First-principles data

Compound, Space group, System, Theory, Remark, Theoretical band-gap energy [eV], expt.
wurtzite GaP, "P6₃mc, #186", -, HSE06@PBE, -, 2.16, "GaP (P63mc): band gap = 2.19 eV (nanostructure, film, 10 K, photoluminescence excitation)"
MoNiSi, Cmcm, -, DFT (r2SCAN), -, 0.00, -
hexagonal Sc₃GaN₄, "P-6m2, #187", -, DFT-PBEsol, -, 1.26, -
rutile SnO₂, "P4₂/mnm, #136", "biaxial ε_∥ = -0.75%, (001) plane", DFT-PBEsol, -, 0.90, "unstrained SnO2 (rutile, P42/mnm): band gap = 3.7 eV (0 K)"
cubic SrRhH₃, "Pm-3m, #221", -, DFT (r2SCAN), -, 0.00, -
cubic Rb₃As, "Fm-3m, #225", -, hybrid DFT (HSE06), -, 1.08, -
PdPS, P21/c, -, HSEsol, -, 1.07, "PdPS (Pbcn): optical gap = 1.38 eV (single crystal, 298 K, optical transmission)"
cubic RaSr₃, "Pm-3m, #221", -, DFT (r2SCAN), -, 0.00, -
tetragonal InAl₂Sb₃, "I-4m2, #119", -, DFT (LDA), -, 0.70, -
B3 ZnO, -, "biaxial ε_∥ = -3%, (111) plane", DFT (LDA), -, 0.62, "unstrained ZnO (zinc blende, F-43m): band gap = 3.27 eV"
orthorhombic AgNO₂, "Imm2, #44", -, hybrid DFT (HSE06), -, 2.88, -
triclinic Mo(OH)₃, "P1, #1", -, DFT-PBE, -, 0.90, -
cubic SrF₂, -, -, HSE06@PBE, -, 9.10, -
CuHS, Pnma, -, hybrid DFT (HSE06), -, 1.93, -
tetragonal ZrOS, "P4/nmm, #129", under uniaxial strain of -1% in the [110] direction, DFT-PBE, -, 0.76, -
Cu2O, Pn-3m, at 15 GPa, DFT-PBEsol, doubtful, 0.77, Cu2O (Pn-3m) at ambient pressure: band gap = 2.16 eV
cubic Rb₂LiMoCl₆, "Fm-3m, #225", -, r²SCAN+U+rVV10, -, 3.40, -
B1 CsF, -, "biaxial ε_∥ = -1%, (001) plane", HSE06@PBE, -, 7.43, unstrained CsF (Fm-3m): band gap = 9.9 eV
monoclinic Li₃Al₂(PO₄)₃, "C2, #5", -, an optimally tuned hybrid, -, 9.24, -
zinc-blende ZnS, "F-43m, #216", "biaxial ε_∥ = -1.5%, (001) plane", TPSS, -, 2.30, "unstrained ZnS (sphalerite, F-43m): band gap = 3.6 eV (at Γ)"
ε-FeSi, "P2₁3, #198", -, PBE0, doubtful, 1.85, band gap = 0.06 eV (electrical transport)
monoclinic Sr(ClO₂)(IO₃), "Cm, #8", -, GW (G₀W₀@r²SCAN), -, 5.20, -
Yb2ThS4, I-42d, -, hybrid DFT (HSE06), -, 1.78, -
FeSeS, P2/m, 1 + 1 superlattice, GW (G₀W₀@PBE), -, 0.48, -